{"formula": "MnO (rock salt, Fm-3m, 8 atoms per cell, powder, 293 K, paramagnetic)", "source": "experimental", "conventional cell volume [Å³]": 86.94}
{"formula": "Ti2SC (P63/mmc, 8 atoms per cell, 300 K, powder XRD)", "source": "experimental", "conventional cell volume [Å³]": 99.57}
{"formula": "KMnF3 (Pm-3m, Z = 1)", "source": "experimental", "conventional cell volume [Å³]": 73.56}
{"formula": "EuCd2As2 (trigonal, CaAl2Si2-type, P-3m1, 5 atoms per cell, single crystal, 300 K, single-crystal X-ray diffraction)", "source": "experimental", "conventional cell volume [Å³]": 125.1}
{"formula": "KInW2O8 (P-3c1, Z = 2, diffraction)", "source": "experimental", "conventional cell volume [Å³]": 421.4}
{"formula": "Gd4S3(Si2O7) (I41/amd, Z = 8)", "source": "experimental", "conventional cell volume [Å³]": 1911}
{"formula": "SrMg2Sb2 (Al2CaSi2 type, P-3m1, Z = 1, X-ray diffraction)", "source": "experimental", "conventional cell volume [Å³]": 149.8}
{"formula": "C8H7CoN3O2S2 (P-1, Z = 2, 298 K, diffraction)", "source": "experimental", "conventional cell volume [Å³]": 575.1}
{"formula": "CuI (F-43m, 8 atoms per cell, diffraction)", "source": "experimental", "conventional cell volume [Å³]": 221.9}
{"formula": "SrCl2 (C1 (fluorite or antifluorite type), Fm-3m, Z = 4)", "source": "experimental", "conventional cell volume [Å³]": 340.1}
{"formula": "CsTbCdTe3 (Cmcm, 24 atoms per cell, 293 K, diffraction)", "source": "experimental", "conventional cell volume [Å³]": 888.6}
{"formula": "ThBe13 (Fm-3c, Z = 8, diffraction)", "source": "experimental", "conventional cell volume [Å³]": 1123}